Calculated properties

- Pb2ZrTiO6 in P4/mmm, at 7.5 GPa: LAK volume per atom 13.2 Å3/atom
- CuIn5Se8 (copper indium selenide) in P-4: HSE06 computed direct gap Eg^dir 1.04 eV [experimental value: CuIn5Se8 (P-42m): band gap = 1.32 eV (film)]
- B2 Cr1 Mg1 O6 in R-3: PBE crystal density 3.56 g/cc, cohesive energy 5.98 eV atom⁻¹, density of states at the Fermi level 0.23 per eV per atom
- ZnBeVN3 (zinc beryllium vanadium nitride) in Cc: GW (G₀W₀@r²SCAN) computed energy band gap 2.54 eV
- Pt2ZnAl2Si (platinum zinc aluminum silicide) in P-4m2: PBEsol room-temperature resistivity 14.2 micro-ohm cm
- Be1 O4 Pb1 Si1 in Cm: DD-r²SCANH with spin-orbit coupling computed energy band gap 6.07 eV
- SrNiRhSi2 (strontium nickel rhodium silicide) in I-4m2: r²SCAN volume per atom 17.3 Å3/atom
- RbCrI3 (rubidium chromium iodide) in P-1: r²SCAN+rVV10 ferromagnetic stabilization energy relative to the lowest competing magnetic order -5 meV per magnetic atom
- C4 Cd1 Mg1 N4 S4 in I-4: HSE06, on the structure from r²SCAN, of the electrons alone, at long wavelengths birefringence Δn calculated with HSE06 0.111, refractive index n (HSE06) 1.735
- delafossite AgInO2 in R-3m: HSE06 formation enthalpy -1.07 eV atom⁻¹
- CdPdF4 in P21/c: r²SCAN bulk modulus K 108 GPa
- ScZrH6 (scandium zirconium hydride) in Pm-3: r²SCAN computed energy band gap 0.00 eV
- hexagonal ReB2, uniaxial strain ∥ [0001]: +1%, transverse dimensions constant: PBEsol density of states within about 0.2 eV of the Fermi energy 0.219 states/eV per atom, directionally averaged bare plasma frequency 6.114 eV, ab-plane unscreened plasma frequency 4.535 eV, free-carrier plasma energy in the c direction 8.428 eV, directionally averaged resistivity–mean free path product 10.77 10⁻¹⁶ Ω m², ρλ figure of merit for basal-plane transport 17.17 10⁻¹⁶ Ω m²
- C2 Cl1 F1 N4 Na6 in P-3m1: HSE06 net spin moment 0.00 Bohr magnetons per atom
- intermetallic TiV2Mn in F-43m: PBE largest atom-resolved magnetic moment 0.67 Bohr magnetons, magnetic polarization J 0.00 T, absolute DOS spin polarization at EF 0.0 %, ferromagnetic stabilization energy relative to the lowest competing magnetic order -8 meV per magnetic atom
- BaMn2Sb2 (barium manganese antimonide) in P-3m1: r²SCAN+rVV10 crystal density 5.47 g/cc, cohesive energy 3.63 eV atom⁻¹
- Li2HgO2 in Amm2: r²SCAN computed direct gap Eg^dir 2.58 eV
- CsCl-type SrCd: revPBE density of states within about 0.4 eV of the Fermi energy 0.780 states/eV per atom
- intermetallic TaRuAl2 in I-4m2: SevenNet-0 (machine-learned potential) lowest optical-branch frequency at the BZ center (negative for an imaginary mode) 100.0 cm-1
- RbLaO2 (rubidium lanthanum oxide) in R-3m, at 5 gigapascals: PBEsol (remark: without LO-TO splitting) maximum zone-center phonon frequency (no LO-TO splitting) 434 cm-1
- HfH in P4/nmm, element: H: a learned potential, harmonic, on a structure that the potential relaxed and DFT didn't MLIP-predicted lowest ω_opt(Γ) (< 0 if imaginary) 119 cm-1, MLIP highest zone-center phonon frequency without the non-analytical correction 1200 cm-1, minimum phonon frequency over cell-doubling q-points with a machine-learned interatomic potential (negative values denote imaginary frequencies) 65 cm-1, wavenumber of the largest imaginary mode from a machine-learned force field (written as negative, 0 if absent) 0 cm-1, upper limit of the phonon spectrum predicted by an ML potential 1219 cm-1, average phonon frequency from a machine-learning interatomic potential 627 cm-1
- CsKCaSi4 in P21/m: r²SCAN volume per atom 29.9 Å3/atom
- Li3InCl6 (lithium indium chloride) in Fmmm: PBEsol crystal density 2.79 g/cc
- As3 Ga4 Sb1 in I-42m: PBEsol volume per atom 24.1 Å3/atom